compound; space group; system; functional; remark; result; observed
TlCuThSe₃; Cmcm, orthorhombic; substitutional Cr impurity at the Cu site (Cr_Cu); r2SCAN+rVV10 with HSE06 band edges; -; "unpaired-electron count n_unp at a net charge of +2 3; unpaired-electron count n_unp at a net charge of +1 4; unpaired-electron count n_unp at a net charge of 0 5; unpaired-electron count n_unp at a net charge of -1 4"; -
Sr4Te3S; P2/c; -; r2SCAN+rVV10; -; "elastic constant C44 33.4 GPa; elastic constant C55 33.8 GPa; elastic constant C66 26.1 GPa; elastic constant C15 -11.0 GPa; elastic constant C25 10.6 GPa; elastic constant C35 0.0 GPa"; -
ZnGaSnSb₃; Imm2, orthorhombic; -; DFT-HSE06; -; theoretical electronic band gap 0.32 eV; -
Ti₂VAu; Ama2, orthorhombic; -; DFT-r2SCAN; -; magnitude of the V spin magnetic moment with spin-orbit coupling 1.61 Bohr magnetons; -
K₂PtO₂; Immm, orthorhombic; -; r2SCAN shifted to the HSE06 gap; -; "refractive index in the long-wavelength limit 1.98; optical dielectric constant 3.93; 589 nm refractive index 2.03; double refraction at long wavelengths 0.215; 589 nm birefringence 0.242; reciprocal dispersive power 29"; -
CdHgSe₂; I4̄2d, tetragonal; -; DFT (LDA); -; formation energy from the elements -0.35 eV/atom; -
PbF3; Fm-3m; on the lattice of SnF3; DFT-PBEsol; -; "lowest optical-branch frequency at the BZ center (negative for an imaginary mode) -95.63 cm⁻¹; direction-averaged optical dielectric constant 3.985; mean long-wavelength refractive index 1.996; ne − no 0.000"; -
largely disordered Ca₃Au/HfO₂ gate stack, with 7 O/nm² at the interface; -; -; DFT-r2SCAN; a learned potential made the glass; Φm of the separated electrode 3.086 eV; -
Al₂TeO₆; Pnnm, orthorhombic; -; DFT-r2SCAN; -; "density-of-states mass of conduction electrons 0.52 m0; effective DOS Nc (T = 300 K) 9.3e+18 cm⁻³; energy difference between the first and second conduction bands 0.80 eV; hole eff. mass 1.8 m0; effective hole mass for density of states calculations 2.0 m0; valence-band effective DOS at room temperature 7e+19 cm⁻³"; -
BaCaIn₂Al₂Te₈; P422, tetragonal; -; DFT-PBEsol; doubtful; "direction-averaged optical dielectric constant 9.564; mean long-wavelength refractive index 3.093"; -
NpCu₂Ge₂(100) surface; I4/mmm, tetragonal; t_film = 6.0 Å; MACE-MPA-0 (machine-learned potential); -; surface energy 1.33 J/m^2; -
YPtAl; Pnma, orthorhombic; -; DFT-r2SCAN; -; volume per atom 19.6 Å³ per atom; -
Ag₄Se₂S; C2/m, monoclinic; -; DFT-r2SCAN; -; "unscreened Drude plasma energy 1.54 eV; unscreened plasma energy (minimum over polarisation directions) 0.89 eV; lowest plasmon energy ħω_pl 12.36 eV; fraction of incident sunlight absorbed by an opaque specimen 68 %; visible light transmission (VLT) through a 10 nm film 44 %; width of the hyperbolic region 0.00 eV"; -
TiO2; P42/mnm; Zr migration by the vacancy mechanism, rutile, on Ti's site, paired with a vacancy of Ti, charge -4; DFT-HSE06; -; "migration barrier Em in the [0 0 1] direction 2.15 eV; max. ETS over solute jumps 2.15 eV"; -
SnI₂ (tin(II) iodide); C2/m, monoclinic; (100) slab, terminated by half a layer of Sn, with I beneath, from the bulk band edges; DFT-HSE06; -; surface ionization potential 5.55 eV; SnI2 (C2/m): surface ionisation energy 5.64 eV (film, UPS)
CsKReS₄; P2₁/m, monoclinic; -; r2SCAN+rVV10; -; volume per atom 29.5 Å³ per atom; -
cubic niobium nitride; -; -; r2SCANh; -; volume per atom 10.6 Å³ per atom; volume 10.50 Å³/atom (diffraction)
γ-magnesium orthogermanate; -; -1.5% uniaxial strain parallel to [001]; BLYP; -; lowest optical-branch frequency at the BZ center (negative for an imaginary mode) 189.2 cm⁻¹; -
Ba₂GaBiP(100) surface; P2₁/m, monoclinic; P-terminated, with Ba beneath; r2SCAN+rVV10; -; surface energy 0.40 J/m^2; -
SrZnB₂O₅; C2, monoclinic; -; Boltzmann equation in r2SCAN; -; "mean κ_lat at room temperature obtained by solving the phonon Boltzmann equation with r2SCAN force constants 2.99 W/m-K; smallest eigenvalue of the κL tensor at room temperature (r2SCAN-BTE) 2.11 W/m-K; max/min LTC anisotropy at room temperature (DFT-r2SCAN + BTE) 1.97; average phonon broadening relative to mode frequency at room temperature from the BTE with the r2SCAN functional 3.64 %; relative coherence contribution to the lattice thermal conductivity at room temperature (BTE, r2SCAN) 8.48 %"; -
Y3Sc2; R-3m; -; DFT-r2SCAN; -; "AFM–PM transition temperature TN 501 K; mean-field estimate of the ordering temperature 632 K; ΘCW 394 K; bandwidth of spin-wave excitations 441 meV"; -
amorphous Y0.7Al0.3O1.09N0.27 on monolayer WS2; -; -; dielectric-dependent PBE0; "a learned potential made the glass; this method failed its lab check"; theoretical energy gap of the insulator 4.463 eV; -
MnRhAs₆; C2/m, monoclinic; -; DFT-r2SCAN; -; magnetic moment 0.00 μB/atom; -
C₇H₁₂O₂; P2₁, monoclinic; -; DFT-HSE06; -; "theoretical min. direct gap 6.69 eV; bandgap calculated with spin–orbit coupling (SOC) 6.69 eV"; -